Simulation summary

[PET-OMAD-S (machine-learned potential)] CdTe, +1.5% biaxial strain parallel to (001): cell volume per atom = 35 Å³/atom; vs measured: unstrained CdTe (F-43m): volume 34.01 Å³/atom (diffraction)
[GGA-PBEsol] trigonal WSiC2 [No. 156]: D(E) averaged from about 0.2 eV below to about 0.2 eV above E_F = 0.334 states/eV per atom, modulus of rigidity (Hill average) = 93.72 GPa, E_Hill = 248.8 GPa, elastic stiffness c11 = 402.9 GPa, elastic stiffness c12 = 132.9 GPa, elastic stiffness c13 = 148.4 GPa
[r²SCAN] alpha-ThSi2-type LaSi2: cell volume per atom = 22 Å³/atom
[GGA-PBEsol] hexagonal Pt2Cs [No. 191] (remark: the magnetic order is undecided): net spin moment = 0.0 Bohr magnetons per atom
[r²SCAN] rhombohedral ZrScP2 [No. 166]: r2SCAN resistivity of a square wire of width 8 nm at room temperature = 36.0 μΩ·cm
[r²SCAN] TmCd3 [Cmcm]: calculated density = 9.28 g/cm^3, decomposition energy (negative if stable) = -28 meV/atom, DOS at E_F = 0.39 per eV per atom
[r2SCAN+rVV10] trigonal LaSrRbI6 [No. 149]: calculated density = 3.81 g/cm^3, decomposition energy (negative if stable) = 112 meV/atom, cohesive energy = 3.47 eV/atom
[PET-MAD] monoclinic Ga5Rh4 [No. 12], (0 1 0) surface plane: MLIP molecular adsorption energy of CO2 (MLIP-relaxed structures) = -0.54 eV, machine-learned force field (MLFF) energy of side-by-side CO2 dissociation products at MLFF-optimized geometries = -0.71 eV
[GGA-PBEsol] trigonal GaYN2 [No. 156], -2% biaxial strain parallel to (0001): electron effective mass m* = 0.16 mₑ
[r²SCAN] tetragonal TiLiBO4 [No. 82]: ΔH_f = -2.8 eV/atom
[GGA-PBEsol] Föppl-structure LiO: unit-cell edge length a = 3.123 angstrom, c-axis length = 7.571 angstrom, calculated density = 2.382 g/cm^3, average nearest-neighbor distance = 1.787 angstrom, shortest bond length from Li to its first coordination sphere = 1.959 angstrom, largest Li–ligand distance in the first coordination shell = 2.127 angstrom; vs measured: a = 3.164, c = 7.724 Å (diffraction), density 2.31 g/cm³ (hexagonal, 298 K)
[SCAN] delafossite AgInO2 [R-3m], +1% biaxial strain in the (0001) plane: electron effective mass m* = 0.32 mₑ
[r²SCAN] trigonal CaSiF6 [No. 149]: calculated density = 2.99 g/cm^3, decomposition energy (negative if stable) = 9 meV/atom, cohesive energy = 5.26 eV/atom; vs measured: CaSiF6 (phase not stated): density 2.662 g/cm³ (290.7 K)
[PET-MAD-S 1.6+D3(BJ) (machine-learned potential)] trigonal CdMgSe2 [No. 156]: ΔH_f = -1.1 eV/atom
[r²SCAN] cubic BeCuSb [No. 216]: calculated density = 6.74 g/cm^3, decomposition energy (negative if stable) = 230 meV/atom, cohesive energy = 3.26 eV/atom, DOS at E_F = 0.32 per eV per atom
[GGA-PBEsol] A15 AuZr3: cell volume per atom = 20 Å³/atom; vs measured: volume 20.64 Å³/atom (diffraction)